Computed values

tetragonal YNi₄Sb₂ (space group P4₂/mnm, #136) | PBEsol+DMFT | electronic heat capacity coefficient: 17.066 mJ/(mol K²)
Tm2Ni3Si5 (space group Ibam) | r²SCAN | E above hull: 0.0 meV per atom | density of states at the Fermi energy: 0.25 per eV per atom | bare electronic specific heat coefficient γ: 5.8 mJ/(mol K²) | theoretical density: 7.49 g cm⁻³
tetragonal Nb₅Se₄ (space group I4/m, #87) | PBEsol+DMFT | electronic heat capacity coefficient: 12.087 mJ/(mol K²) [experimental value: Sommerfeld coefficient = 18.09 mJ/(mol K²) (at a low temperature, by heat capacity, on a polycrystal)]
tetragonal Sc₅Ru₄Au (space group P4/mmm, #123) | r²SCAN | E above hull: 5 meV per atom | cohesive energy: 5.55 eV per atom | density of states at the Fermi energy: 0.47 per eV per atom | bare electronic specific heat coefficient γ: 11.2 mJ/(mol K²) | theoretical density: 8.14 g cm⁻³ | formation energy E_f calculated with spin–orbit coupling (SOC): -0.681 eV per atom
trigonal Hf₄Bi₂SbP (space group P-3m1, #164) | r²SCAN | E above hull: 66 meV per atom | cohesive energy: 5.11 eV per atom | density of states at the Fermi energy: 0.26 per eV per atom | bare electronic specific heat coefficient γ: 4.88 mJ/(mol K²) | theoretical density: 11.53 g cm⁻³ | formation energy E_f calculated with spin–orbit coupling (SOC): -0.606 eV per atom
tetragonal Pb₂TiNbO₆ (space group P4/mmm, #123) | PBEsol+DMFT | electronic heat capacity coefficient: 7.86 mJ/(mol K²)
tetragonal MgAu₄Zn₂ (space group I4/mmm, #139) | r²SCAN | E above hull: 68 meV per atom | cohesive energy: 2.89 eV per atom | density of states at the Fermi energy: 0.26 per eV per atom | bare electronic specific heat coefficient γ: 4.34 mJ/(mol K²) | theoretical density: 12.69 g cm⁻³ | formation energy E_f calculated with spin–orbit coupling (SOC): -0.276 eV per atom
In4Sn2Bi (space group R-3m) | r²SCAN | E above hull: 132 meV per atom | cohesive energy: 2.52 eV per atom | density of states at the Fermi energy: 0.45 per eV per atom | bare electronic specific heat coefficient γ: 7.42 mJ/(mol K²) | theoretical density: 7.77 g cm⁻³ | formation energy E_f calculated with spin–orbit coupling (SOC): 0.107 eV per atom
cubic MgY₂In (space group Fm-3m, #225) | PET-OMAD-S (machine-learned potential) | wavenumber of the lowest-lying optical phonon at the Brillouin zone centre (negative if imaginary): 125.8 cm⁻¹ | mean coefficient of linear thermal expansion at T = 300 K: 15.44 ×10⁻⁶ K⁻¹ | overall Grueneisen parameter (T = 300 K): 1.494 | C_P(T = 300 K): 98.08 J/(mol K) | S(298.15 K): 161.12 J/(mol K)
orthorhombic La₂Th₂TiN₅ (space group Immm, #71) | r2SCAN, harmonic, at constant volume | harmonic heat capacity C_V at 298 K (r2SCAN): 215 J/(mol K)
monoclinic Bi₂IrO₆ (space group Pc, #7) | r²SCAN | vibrational contribution to the entropy at 50 K: 24.3 J/(mol K) | vibrational contribution to the entropy at 100 K: 68.4 J/(mol K) | vibrational contribution to the entropy at 200 K: 151.2 J/(mol K) | vibrational contribution to the entropy at 298 K: 218.7 J/(mol K) | vibrational contribution to the entropy at 600 K: 357.3 J/(mol K) | vibrational contribution to the entropy at 1000 K: 468.0 J/(mol K)
rhombohedral PtNi₂Si₄ (space group R-3m, #166) | PBEsol+DMFT | electronic heat capacity coefficient: 4.508 mJ/(mol K²)
monoclinic Hf₂Ti₄C₃S₃ (space group C2/c, #15) | r²SCAN | E above hull: 17 meV per atom | cohesive energy: 6.69 eV per atom | density of states at the Fermi energy: 0.23 per eV per atom | bare electronic specific heat coefficient γ: 6.4 mJ/(mol K²) | theoretical density: 7.06 g cm⁻³ | formation energy E_f calculated with spin–orbit coupling (SOC): -1.430 eV per atom
orthorhombic Au₅Al (space group Cmmm, #65) | r²SCAN | E above hull: 43 meV per atom | cohesive energy: 3.58 eV per atom | density of states at the Fermi energy: 0.27 per eV per atom | bare electronic specific heat coefficient γ: 3.90 mJ/(mol K²) | theoretical density: 16.46 g cm⁻³ | formation energy E_f calculated with spin–orbit coupling (SOC): -0.145 eV per atom
C14 Laves phase ThMn2 (space group P63/mmc) | r²SCAN | E above hull: 8 meV per atom | cohesive energy: 4.15 eV per atom | density of states at the Fermi energy: 0.90 per eV per atom | bare electronic specific heat coefficient γ: 6.36 mJ/(mol K²) | theoretical density: 9.25 g cm⁻³ | formation energy E_f calculated with spin–orbit coupling (SOC): -0.032 eV per atom
tetragonal MgNi₃Zn₂ (space group P4/mmm, #123) | r²SCAN | E above hull: 36 meV per atom | cohesive energy: 3.30 eV per atom | density of states at the Fermi energy: 0.29 per eV per atom | bare electronic specific heat coefficient γ: 4.02 mJ/(mol K²) | theoretical density: 7.48 g cm⁻³
trigonal AgAsSeO₆ (space group P312, #149) | r²SCAN | heat capacity C_v at 50 K: 29.7 J/(mol K) | heat capacity C_v at 100 K: 61.2 J/(mol K) | heat capacity C_v at 200 K: 119.7 J/(mol K) | heat capacity C_v at 298 K: 159.3 J/(mol K) | heat capacity C_v at 600 K: 203.4 J/(mol K) | heat capacity C_v at 1000 K: 216.9 J/(mol K)
rhombohedral Sr₂Cu₁₆Zn (space group R3m, #160) | r²SCAN | E above hull: 23 meV per atom | cohesive energy: 3.58 eV per atom | density of states at the Fermi energy: 0.30 per eV per atom | bare electronic specific heat coefficient γ: 13.3 mJ/(mol K²) | theoretical density: 7.74 g cm⁻³
MoSi2-type FeAl₂ (space group I4/mmm, #139) | GGA-PBEsol | S(298.15 K): 60.36 J/(mol K)
tetragonal Y₂BiSb (space group I4₁/amd, #141) | r2SCAN+rVV10 | E above hull: 2 meV per atom | cohesive energy: 4.78 eV per atom | density of states at the Fermi energy: 0.11 per eV per atom | bare electronic specific heat coefficient γ: 1.04 mJ/(mol K²) | theoretical density: 6.96 g cm⁻³ | formation energy E_f calculated with spin–orbit coupling (SOC): -1.263 eV per atom
rhombohedral YHf₃Rh₄ (space group R-3m, #166) | r²SCAN | E above hull: 27 meV per atom | cohesive energy: 6.52 eV per atom | density of states at the Fermi energy: 0.44 per eV per atom | bare electronic specific heat coefficient γ: 8.32 mJ/(mol K²) | theoretical density: 11.59 g cm⁻³ | formation energy E_f calculated with spin–orbit coupling (SOC): -0.905 eV per atom
Ti3SnC2 MAX phase (space group P63/mmc) | PBEsol+DMFT at 600 K with a fixed double counting | magnetic-ion contribution to the states at the poorer edge of the DMFT gap (0 if there is no gap or a wide band sets it): 0.00 % | electronic heat capacity coefficient by DMFT: 5.58 mJ/(mol K²)
cubic Ho₁₀Mn₁₃C₁₈ (space group I-43m, #217) | r²SCAN | E above hull: 0.0 meV per atom | density of states at the Fermi energy: 0.11 per eV per atom | bare electronic specific heat coefficient γ: 10.7 mJ/(mol K²) | theoretical density: 8.30 g cm⁻³ | total magnetization excluding 4f moments: 5.09 μB per formula unit
tetragonal Co₄AuAl₅ (space group P4/mmm, #123) | r²SCAN | E above hull: 36 meV per atom | cohesive energy: 4.50 eV per atom | density of states at the Fermi energy: 0.24 per eV per atom | bare electronic specific heat coefficient γ: 5.6 mJ/(mol K²) | theoretical density: 7.64 g cm⁻³ | formation energy E_f calculated with spin–orbit coupling (SOC): -0.480 eV per atom
monoclinic Mg₂Ge₂PN₃ (space group C2, #5) | r²SCAN | mean coefficient of linear thermal expansion at T = 300 K: 4.667 ×10⁻⁶ K⁻¹ | overall Grueneisen parameter (T = 300 K): 0.761 | C_P(T = 300 K): 150.16 J/(mol K) | S(298.15 K): 139.52 J/(mol K)
monoclinic Y₆ZnSe₅ (space group C2/m, #12) | r²SCAN | E above hull: 0.0 meV per atom | cohesive energy: 5.02 eV per atom | density of states at the Fermi energy: 0.32 per eV per atom | bare electronic specific heat coefficient γ: 9.1 mJ/(mol K²) | theoretical density: 5.66 g cm⁻³
SrSi7P10 (space group P1) | r²SCAN | vibrational contribution to the entropy at 50 K: 34 J/(mol K) | vibrational contribution to the entropy at 100 K: 112 J/(mol K) | vibrational contribution to the entropy at 200 K: 272 J/(mol K) | vibrational contribution to the entropy at 298 K: 407 J/(mol K) | vibrational contribution to the entropy at 600 K: 688 J/(mol K) | vibrational contribution to the entropy at 1000 K: 909 J/(mol K)
monoclinic ordered WSe₀.₅S₁.₅ (space group Pm, #6) | r2SCAN+rVV10 | vibrational contribution to the entropy at 50 K: 5.4 J/(mol K) | vibrational contribution to the entropy at 100 K: 19.2 J/(mol K) | vibrational contribution to the entropy at 200 K: 48.9 J/(mol K) | vibrational contribution to the entropy at 298 K: 72.9 J/(mol K) | vibrational contribution to the entropy at 600 K: 121.2 J/(mol K) | vibrational contribution to the entropy at 1000 K: 158.7 J/(mol K)
tetragonal Ti₂Ni₃Al (space group P4/mmm, #123) | r²SCAN | E above hull: 101 meV per atom | cohesive energy: 4.94 eV per atom | density of states at the Fermi energy: 0.90 per eV per atom | bare electronic specific heat coefficient γ: 12.72 mJ/(mol K²) | theoretical density: 6.43 g cm⁻³
orthorhombic Zr₂Ni₃Si₅ (space group Ibam, #72) | r²SCAN | E above hull: 52 meV per atom | cohesive energy: 5.56 eV per atom | density of states at the Fermi energy: 0.23 per eV per atom | bare electronic specific heat coefficient γ: 5.5 mJ/(mol K²) | theoretical density: 6.01 g cm⁻³
tetragonal Pa₂Ni₃ZnGe₄ (space group P-4m2, #115) | r²SCAN | E above hull: 16 meV per atom | cohesive energy: 4.90 eV per atom | density of states at the Fermi energy: 0.44 per eV per atom | bare electronic specific heat coefficient γ: 10.3 mJ/(mol K²) | theoretical density: 10.21 g cm⁻³ | formation energy E_f calculated with spin–orbit coupling (SOC): -0.539 eV per atom
tetragonal HfNbAg₂Ge₄ (space group P4mm, #99) | r²SCAN | E above hull: 108 meV per atom | cohesive energy: 4.47 eV per atom | density of states at the Fermi energy: 0.24 per eV per atom | bare electronic specific heat coefficient γ: 4.48 mJ/(mol K²) | theoretical density: 9.35 g cm⁻³ | formation energy E_f calculated with spin–orbit coupling (SOC): -0.212 eV per atom